First-principles data

Task: estimate the r²SCAN result for tetragonal ThPa3Co4Sn4 (P-4m2).
Answer: V/N 21.7 Å³ per atom

Task: estimate the r²SCAN result for tetragonal Rb2WBr6 (I4/mmm).
Answer: V/N 33.2 Å³ per atom
In experiments on Rb2WBr6 (Fm-3m), the volume is 32.06 Å³/atom (diffraction).

Q: What does r²SCAN give for antifluorite dimagnesium carbide?
A: The V/N is 13.3 Å³ per atom.

Task: estimate the PBE result for orthorhombic Ni2Ir2Be3B (Cmmm).
Answer: V/N 9.8 Å³ per atom

Task: estimate the r²SCAN result for trigonal HfMnAs2 (P-3m1).
Answer: V/N 19.1 Å³ per atom

Q: What does PBE give for rock-salt scandium monocarbide (Fm-3m)?
A: The V/N is 12.8 Å³ per atom.

Q: What does PBE give for cubic Ni3Al7 (Im-3m)?
A: The V/N is 14.8 Å³ per atom.

Task: estimate the vdW-DF-cx result for rhombohedral LiSbTeO6 (R3).
Answer: V/N 13.1 Å³ per atom

Q: What does PBE give for rock-salt lithium fluoride (uniaxially strained by +1.5% along [001])?
A: The V/N is 8.6 Å³ per atom.
As measured, unstrained LiF (Fm-3m) has a volume of 8.17 Å³/atom (diffraction).

Q: What does r2SCAN+rVV10 give for monoclinic RhPoBr (C2/m)?
A: The V/N is 25.9 Å³ per atom.

Task: estimate the r²SCAN result for monoclinic sodium hydroxide (P21).
Answer: V/N 9.8 Å³ per atom
Experimentally, NaOH (P21/m) has a volume of 10.98 Å³/atom (diffraction).

Task: estimate the r²SCAN result for Heusler GdCu2In.
Answer: V/N 18.2 Å³ per atom
Measurements on GdCu2In (Fm-3m) find a volume of 18.31 Å³/atom (diffraction).

Q: What does r2SCAN+U give for orthorhombic lanthanum vanadite (Imma)?
A: The V/N is 12.1 Å³ per atom.
In the lab, LaVO3 (Pnma) shows a volume of 12.08 Å³/atom (diffraction).

Q: What does r2SCAN+rVV10 give for tetragonal AgSbP2 (I-42d)?
A: The V/N is 23.9 Å³ per atom.

Q: What does PBE give for rhombohedral K3Cu3P2 (R-3m)?
A: The V/N is 24.0 Å³ per atom.
In experiments on K3Cu3P2 (R-3m), the volume is 23.53 Å³/atom (diffraction).

Task: estimate the r2SCAN+U+rVV10 result for hexagonal Mn2Ge3O8 (P63/mmc).
Answer: V/N 10.8 Å³ per atom